At the HSE06 level, lithium gallium selenide [Pna2_1] shows a net magnetic moment of 0.00 μB per atom.
According to r²SCAN+rVV10, a-Si0.56La0.35Sr0.09Ox (remark: a learned potential made the glass) has a harmonic heat capacity (500 K) of 0.575 J/(g K) and a harmonic heat capacity (600 K) of 0.602 J/(g K).
At the HSE06 level, barium hexafluorosilicate [R-3m] (uniaxial [0001] strain of +3%, laterally clamped) shows a lowest optical phonon at the zone centre (negative if imaginary) of 43.14 cm⁻¹.
At the r2SCAN level, Ir3NiGe4 [Pm] shows a field gradient Vzz (Ni) of 3.12 ×10²¹ V/m², a field gradient's asymmetry (Ni) of 0.67, a quadrupole coupling size (Ni) of 12.2 MHz and a highest NQR line (Ni) of 6.55 MHz.
At the r2SCAN level, MnCu2SiS4 [Pmn21] shows a lowest optical phonon at the zone centre (negative if imaginary) of 61.03 cm⁻¹.
According to r²SCAN+U, VZnMg6O8 [P4/mmm] has an electron density of states mass of 0.37 m_e, an effective density of conduction states at 300 K of 5.6e+18 per cm³, a distance to the next conduction band of its spin of 1.83 eV, a hole mass of 4.0 m_e, a hole density of states mass of 5.5 m_e and an effective density of valence states at 300 K of 3.2e+20 per cm³.
At the r2SCAN level, the Ac4AsTe3(201) surface [Cmmm] shows a work function of 2.45 eV.
According to PBEsol, MgSnN2 [Pna21] has a highest zone-centre vibration of the computed cell of 652.8 cm⁻¹.
According to HSE06, the bismuth oxyselenide(101) surface [I4/mmm] (Bi-terminated, with O beneath, from the bulk band edges) has a surface electron affinity of 3.43 eV.
According to r2SCAN, O 1s core electrons in indium gallium zinc oxide [Cmcm] (reference: IrO2, in space group 136) has a binding energy from the valence band top of 528.77 eV, a binding energy shift of -1.23 eV, an initial state part of the shift of -2.79 eV and a screening part of the shift of 1.57 eV.
According to r2SCAN, the lanthanum orthoantimonate(001) surface [P2_1/c] (O-terminated, with LaO beneath) has a surface energy of 0.99 J/m².
At the r2SCAN level, ZnCdMg2O4 [P3m1] (+1.2% (0001) biaxial strain) (remark: doubtful) shows a mean electronic relative permittivity of 3.773 and a long-wavelength refractive index (mean over directions) of 1.942.
According to r²SCAN+U, Re2Cr2LiF15 [C2/c] has a volume of 12.4 Å³ per atom.
At the r2SCAN level, NiCo14Fe [Amm2] shows a field gradient Vzz (Fe) of 0.85 ×10²¹ V/m², a field gradient's asymmetry (Fe) of 0.29, a field gradient Vzz (Ni) of 1.67 ×10²¹ V/m², a field gradient's asymmetry (Ni) of 0.02, a quadrupole coupling size (Ni) of 6.53 MHz and a highest NQR line (Ni) of 3.27 MHz.
At the r²SCAN+rVV10 level, amorphous antimony-tellurium (40 at.% Sb and 60 at.% Te) (remark: a learned potential made the glass; its conductivities tend to be high) shows a Cahill-Pohl minimum thermal conductivity at 300 K of 0.22 W/(m K), a Cahill-Pohl minimum thermal conductivity at high temperature of 0.23 W/(m K), a longitudinal speed of sound of 2.18 km/s and a transverse speed of sound of 1.12 km/s.
According to r²SCAN+rVV10, a-Zn0.48Ge0.3Ga0.22Ox (remark: a learned potential made the glass) has a density of 5.03 g/cm³.
At the r2SCAN level, Cr5Sb4 [I4/m] shows a sizes of spin moments (with spin-orbit coupling, Cr) of 3.26 μB.
At the r2SCAN level, SrCo5As3 [Cmcm] shows a net magnetic moment of 0.00 μB per atom.
According to r²SCAN+U, CuMn2P3O12 [P-1] has a nearest neighbours (P–O) of 1.49 Å, a nearest neighbours (Mn–O) of 1.83 Å and a nearest neighbours (Cu–O) of 1.91 Å.
At the r2SCAN level, SiSeS [Ima2] shows a powder d of 0.69 pm/V, a largest d with pump and harmonic polarised alike of 1.12 pm/V and a Miller ratio of 0.019 pm/V.
At the r2SCAN level, Pt2Nb3N [P4_132] shows an elastic constant (C11) of 388 GPa, an elastic constant (C12) of 209 GPa and an elastic constant (C44) of 111 GPa.
According to r2SCAN, the 119Sn nuclear gamma resonance (NGR) spectrum of Sn9InLa2 [P4/mmm] has a mean isomer shift against CaSnO3 or SnO2 of 2.62 mm/s.
According to r2SCAN, CoVNb [Imma] has a quadrupole coupling size (V) of 1.00 MHz, a highest NQR line (V) of 0.196 MHz, a field gradient Vzz (Co) of -1.48 ×10²¹ V/m², a field gradient's asymmetry (Co) of 0.60, a quadrupole coupling size (Co) of 15.0 MHz and a highest NQR line (Co) of 3.10 MHz.
At the SCAN level, ferroelectric sodium nitrite shows a volume of 12.7 Å³ per atom. Experimentally, it has a volume of 13.83 Å³/atom (diffraction).
At the r2SCAN level, IrCr3V4 [P4/mmm] shows a plasma frequency of 3.86 eV, a rms Fermi velocity of 4.79 ×10⁵ m/s, a resistivity times mean free path of 17.5 ×10⁻¹⁶ Ω m², a lowest plasma frequency of 3.83 eV, a highest plasma frequency of 3.91 eV and a resistivity times mean free path along best axis of 16.6 ×10⁻¹⁶ Ω m².
At the r²SCAN+U+rVV10 level, Ti2IBrCl2 [Pmn21] shows a net magnetic moment of 0.00 μB per atom.
At the r2SCAN level, ZnCuMg14 [P-6m2] shows a nearest neighbours (Mg–Cu) of 3.01 Å, a nearest neighbours (Mg–Mg) of 3.02 Å and a nearest neighbours (Mg–Zn) of 3.06 Å.
According to HSE06, the (110) surface of Ba8AgBi5 [I-4] (ending in half a plane of Ag over Ba, from the bulk band edges) has a surface electron affinity of 2.33 eV.
According to r²SCAN with HSE06 band edges, a substitutional sulfur impurity at the oxygen site in LiC2O2 [C2/m] (Wyckoff position 4h (0, 0.26, 0.5), at the chemical potential limit most favourable to the defect) has a formation energy with Fermi level in mid gap of 0.84 eV.
At the HSE06 level, K2AgCoCl6 [P-3m1] shows a computed smallest direct gap of 2.484 eV.
At the HSE06 level, MgLaAuGa [F-43m] (remark: without LO-TO splitting) shows a highest zone-center phonon frequency of 181 cm⁻¹.
According to HSE06, manganotantalite (manganese tantalate) has a sizes of the largest moments within atomic spheres (Mn) of 4.14 μB.